Simulation summary

- IrTi2V2 [I4/mmm]: r2SCAN log-log slope of magnetic moment versus volume 9.04, B 161 GPa
- B14C12N13 [P-3], neutral N vacancy defect, nitrogen-rich environment: r2SCAN defect formation energy 5.93 eV
- MgNd4Ru [F-43m]: r2SCAN (remark: metallic, and in good metals electrons carry most of the heat) Pugh ratio (K/G) 2.38, longitudinal acoustic velocity 3.44 km/s, transverse elastic wave velocity v_t 1.78 km/s, mean acoustic wave velocity 2.00 km/s, Debye temp. 193 K, minimum phonon thermal conductivity 0.41 W/(m K)
- CuBe2 [Fd-3m]: r2SCAN calculated band-gap energy 0.00 eV
- Ca3Ir4Ge4 [I-43m], neutral B interstitial, 33-atom cell, from the pure elements: r2SCAN defect formation energy 0.84 eV
- sodium monophosphide [P212121]: r2SCAN average volume per atom 21.3 Å³ per atom [measured: volume = 21.60 Å³/atom (diffraction)]
- Ag2K2S4Th [C2/m], uniaxial strain ∥ [100]: -0.8%: revTPSS calculated minimum direct band gap 1.622 eV
- In5Y4Zn2 [P2/m]: r2SCAN elastic stiffness C11 106 GPa, elastic stiffness C12 42.6 GPa, elastic stiffness C13 48.5 GPa, elastic stiffness C22 65.2 GPa, elastic stiffness C23 63.8 GPa, elastic stiffness C33 97.1 GPa
- AlB6O18Sr6Y [R-3], Mg on the Al site, at the allowed chemical potentials that minimize its formation energy: r2SCAN with HSE06 band edges (remark: further charges may be stable) ΔH_f (E_F = E_VBM + E_g/2) -1.16 eV
- HfMnO6Pt [P42nm]: r2SCAN+U and HSE06 highest polar longitudinal optical phonon frequency 781 cm-1
- NiSnYb [Pnma]: r2SCAN mean Yb Bader volume 16.5 Å^3, mean Ni Bader volume 18.4 Å^3, mean Sn Bader volume 25.2 Å^3
- fergusonite lanthanum orthoniobate [C2/c], native La interstitial: HSE06 triple donor level (3+/2+) above E_v 3.53 eV, triple donor level (3+/2+) below E_c 1.84 eV
- anti-Ruddlesden-Popper Ca4OP2: r2SCAN shifted to the HSE06 gap refractive index perpendicular to the c axis at 589 nm 2.88, RI at 589 nm (along c) 2.68
- CCrN2Ti2 [I4mm], neutral Cr vacancy defect, 30-atom supercell, referenced to the pure elements: r2SCAN (remark: not the ground state) defect formation energy 1.91 eV
- B6TaZr2 [P6/mmm]: r2SCAN zz component of the Zr electric-field-gradient tensor in its principal axis system 3.56 ×10²¹ V/m², quadrupole asymmetry parameter for zirconium 0.00, magnitude of C_Q(Zr) 15.1 MHz, highest Zr NQR frequency 4.54 MHz, zz component of the Ta electric-field-gradient tensor in its principal axis system 13.6 ×10²¹ V/m², quadrupole asymmetry parameter for tantalum 0.00
- Ba3Pd4Sn2 [C2/m]: r2SCAN interband imaginary permittivity ε″ at 3 eV 6.9, interband imaginary permittivity ε″ at 5 eV 5.4
- Mo5Nb6Pt(001) surface [Immm], 13.5 Å thick layer: HSE12 (remark: doubtful: it includes the strain energy of another functional's geometry) E_surf 3.33 J m-2
- GeLa4Ru [C2/c]: r2SCAN mean La Bader volume 29.1 Å^3, mean Ru Bader volume 26.3 Å^3, mean Ge Bader volume 35.5 Å^3
- Ca4Rh [I41/amd]: r2SCAN incompressibility 27 GPa
- Rb2MgIBr3 [Immm]: r2SCAN+rVV10 zz component of the Rb electric-field-gradient tensor in its principal axis system -1.81 ×10²¹ V/m², quadrupole asymmetry parameter for rubidium 0.33, magnitude of C_Q(Rb) 5.85 MHz, highest Rb NQR frequency 2.98 MHz, zz component of the Mg electric-field-gradient tensor in its principal axis system -0.59 ×10²¹ V/m², quadrupole asymmetry parameter for magnesium 0.58
- C14H11Cl2NO [P-1]: r2SCAN+rVV10 zz component of the O electric-field-gradient tensor in its principal axis system -17.1 ×10²¹ V/m², quadrupole asymmetry parameter for oxygen 0.20, magnitude of C_Q(O) 10.6 MHz, highest O NQR frequency 3.15 MHz, zz component of the N electric-field-gradient tensor in its principal axis system -10.4 ×10²¹ V/m², quadrupole asymmetry parameter for nitrogen 0.21
- Ca2NbO6W [P21/c], calculated at 300 K: r2SCAN+U κ_ph 5.2 W/(m K), lattice contribution to thermal conductivity in the isotopically pure limit 5.3 W/(m K), lattice thermal conductivity at a grain size of 100 nm 3.8 W/(m K), lattice thermal diffusivity 1.9 mm²/s, C_V per unit volume 2.69 MJ/(m³ K), heat-capacity-weighted mean anharmonic linewidth relative to frequency (%) 2.2
- CuISe3 [R-3m]: r2SCAN+rVV10 nearest-neighbour spacing d(Se–Se) 2.38 Å, shortest Cu–Se bond length 2.39 Å, shortest Cu–I bond length 2.65 Å
- pyrite-type zinc dioxide(110) surface, outermost layer O, subsurface Zn2O2: r2SCAN outward relaxation of surface O atoms relative to the slab center 0.03 Å